Calculated properties

With PET-MAD-S 1.6+D3(BJ) (machine-learned potential), we obtain for an isolated sheet of GaS (gallium monosulfide) [R3m, rhombohedral] (2-layer slab) a cleavage energy E_cl of 0.31 J m-2.
Calculations on a sheet of WMoTe4 [Pmma] (3 layers) with rVV10 yield a cleavage energy E_cl of 0.47 J m-2.
With r²SCAN, we obtain for TiMo3 [Cmmm, orthorhombic] (remark: without LO-TO splitting) a maximum zone-center phonon frequency (no LO-TO splitting) of 256 cm^-1.
In experiments on unstrained AlAs (F-43m), the band gap is 2.17 eV (298 K). With GGA-PBEsol, we obtain for zinc blende aluminium arsenide (+0.75% biaxial strain parallel to (001)) a calculated VBM–CBM gap of 1.31 eV.
With r²SCAN, we obtain for AgMgInBr6 [R3] an electron effective mass of 0.62 m_e.
Calculations on MgAgBi [F-43m, cubic] with PET-OMAD-S (machine-learned potential) (remark: without LO-TO splitting) yield a maximum zone-center phonon frequency (no LO-TO splitting) of 158 cm^-1.
With HSE06@PBE, we obtain for InGa2AlO6 [Cm] a calculated E_g^dir of 4.118 eV.
Calculations on an isolated sheet of InGaSe2 [Pm, monoclinic] (2-layer slab) with PBE+D3(BJ) yield a cleavage energy E_cl of 0.32 J m-2.
With r2SCAN, of the electrons alone, at long wavelengths, we obtain for MgIn2Te4 (magnesium indium telluride) [I-4, tetragonal] a refraction index of 2.708 and a refractive index anisotropy (Δn) of 0.049.
With HSE06 with spin-orbit coupling, we obtain for Bi2InAlSe6 [R3m, rhombohedral] a single-axis share of the spin texture at the conduction band minimum in HSE06 of 50 %, a CB-edge spin splitting Δ_c from HSE06 of 174 meV, a HSE06 band gap including spin-orbit coupling of 0.52 eV, a HSE06 share of the spin texture along one axis near the VBM of 50 %, a valence-band-edge spin splitting calculated with HSE06 of 152 meV and an α_R (CBM, HSE06) of 1.95 eV Å.
Calculations on KZnP [P63/mmc, hexagonal] with DD-RSH-CAM with spin-orbit coupling yield a calculated VBM–CBM gap of 1.96 eV.
Calculations on hcp magnesium metal [P63/mmc, hexagonal] with RPBE yield a density of states within about 0.2 eV of the Fermi energy of 0.420 states/eV per atom and an average electron speed at the Fermi level of 9.255 10⁵ m/s.
Calculations on a (0 0 1) slab of LiClO3 (lithium chlorate) [C2/m, monoclinic] with band alignment in G0W0 (on r2SCAN's bands) yield a surface quasiparticle ionisation energy (IE) from G_0W_0 of 9.23 eV and a G0W0 electron affinity of the most stable surface of -0.40 eV.
Calculations on LaBi2 [I4/mmm, tetragonal] with r2SCAN+rVV10 yield a formation energy from the elements of -0.70 eV/atom.
With GGA-PBEsol, we obtain for B1 germanium carbide ((001) in-plane biaxial strain of +3%, no out-of-plane cell relaxation) a lowest zone-center optical phonon frequency (negative if imaginary) of -144.4 cm^-1.
Calculations on a sheet of MoTe2 [P21/m] (2 layers) with PBE+D3(BJ) yield a cleavage energy E_cl of 0.61 J m-2.
As measured, unstrained ReO3 (Pm-3m) has a volume of 13.02 Å³/atom (diffraction). With r²SCAN, we obtain for cubic rhenium(VI) oxide (+2.4% biaxial strain parallel to (001)) a mean atomic volume of 13.7 Å³/atom.
With optB86b-vdW, we obtain for Te2SeI2 [R-3m, rhombohedral] a net magnetic moment μ of 0.00 μB/atom.
Calculations on B3SeS4 [P21/m, monoclinic] with HSE06+D3 yield a net magnetic moment μ of 0.00 μB/atom.
With r²SCAN, we obtain for KCl3 (potassium trichloride) [Pnnm, orthorhombic] a mass density of 2.02 g/cm^3, a ΔE vs. competing phases of 10 meV/atom and an E_coh of 2.38 eV/atom.
Calculations on Pd3TlInS2 [R-3m, rhombohedral] with r²SCAN yield an electron-phonon resistivity at 300 K of 42.3 uOhm cm.
Calculations on TaWNb2 [Fm-3m, cubic] with r²SCAN yield a B_0 of 214 GPa.
With r2SCAN+U, we obtain for Li3MoF6 [P21/c, monoclinic] a mean atomic volume of 10.5 Å³/atom.
With r²SCAN, we obtain for EuAg5 [P6/mmm, hexagonal] a formation energy from the elements of -0.17 eV/atom.